First-principles data

Formula & Space group & Case & Method & Remark & Result & observed \\
\hline
Cl1 Nb1 S1 & R3m, #160 & - & PBEsol & - & ΔH$_f$ -1.29 eV per atom & - \\
Ag1 N1 O3 & Pnma, #62 & - & r2SCAN & - & atomic volume 13.1 Å³ per atom & Ag1 N1 O3 (Pbca): volume = 12.97 Å³/atom (diffraction) \\
Pb1 Ra1 Se2 & Fm$\bar{3}$m, #225 & - & optB86b-vdW & - & ρ$_{calc}$ 8.28 g/cm3; energy relative to competing phases 124 meV/atom & - \\
Mg1 Pb1 S2 & R3m, #160 & - & LDA & - & hole effective mass m$_h$* harmonically averaged over directions 0.671 m₀ & - \\
Al2 Ba1 S4 & I422, #97 & - & r²SCAN+rVV10 & - & magnetic moment 0.00 μB per atom & - \\
KO3Br & R3m & - & r2SCAN & doubtful & ΔH$_f$ -0.73 eV per atom & formation enthalpy = -360.2 kJ/mol (298 K) \\
Ba1 H6 Mn1 Ru1 & Cc, #9 & - & r2SCAN & - & ρ$_{calc}$ 4.82 g/cm3; energy relative to competing phases -28 meV/atom; cohesive energy (E$_{coh}$) 3.24 eV per atom & - \\
N3 Sc2 Ta1 & P6$_3$/mmc, #194 & - & r2SCAN & - & ρ$_{calc}$ 7.95 g/cm3; energy relative to competing phases -3 meV/atom; cohesive energy (E$_{coh}$) 7.04 eV per atom; D(E$_F$) 0.05 per eV per atom & - \\
hcp Lu & - & uniaxial strain ∥ [0001]: -2% & PBEsol & - & average Poisson strain 0.352 % & - \\
Ga4 Li3 Ni4 Zn5 & P$\bar{4}$3m, #215 & - & r2SCAN & - & ΔH$_f$ -0.28 eV per atom & - \\
Ge1 Pb1 Pt5 & P4/mmm, #123 & - & r2SCAN & - & magnetic moment 0.00 μB per atom & - \\
In1 Mo3 Se3 & P6$_3$/m, #176 & - & WC & - & calculated bandgap energy 0.00 eV & band gap = 0 eV (a metal, no gap) \\
Al1 Ir2 Mg1 & Fm$\bar{3}$m, #225 & - & r2SCAN & - & minimum over directions of the r2SCAN phonon-limited resistivity ρ at 300 K 2.11 μΩ·cm; maximum-to-minimum directional resistivity ratio from the r²SCAN functional 1; electron-phonon resistivity at 77 K in the Ziman approximation 0.33 μΩ·cm; r2SCAN relative temperature coefficient of the electron-phonon resistivity, d(ln ρ)/dT, at 300 K 0.372 % per K; Drude mean free time of electrons at 300 K from the r2SCAN functional 43.0 fs; plasma energy ħω_p (r2SCAN) 7.34 eV & - \\
2H-SiC & P6$_3$mc, #186 & biaxially strained by +1% in the (0001) plane & PBEsol & - & elastic stiffness constant C$_{33}$ 525.8 GPa; elastic stiffness constant C$_{44}$ 150.0 GPa; energy relative to the unstrained structure 3.638 meV/atom; half-trace of the in-plane stress tensor (compression negative) 5.788 GPa; Poisson's ratio (Voigt–Reuss–Hill average) 0.162; v$_L$ (polycrystal) 11.92 km s⁻¹ & unstrained SiC (phase not stated): longitudinal speed of sound = 11800 m/s (ceramic, 1.8% porosity); unstrained SiC (α, P63mc): Poisson's ratio = 0.19 (ceramic) \\
Ge1 H1 Ni3 & Pm$\bar{3}$m, #221 & - & r2SCAN & - & ρ$_{calc}$ 8.93 g/cm3; energy relative to competing phases 23 meV/atom; cohesive energy (E$_{coh}$) 4.22 eV per atom; D(E$_F$) 0.72 per eV per atom & - \\
Ba2 La1 Nb1 O6 & C2/m, #12 & - & HSE06 & - & ΔH$_f$ -3.11 eV per atom & - \\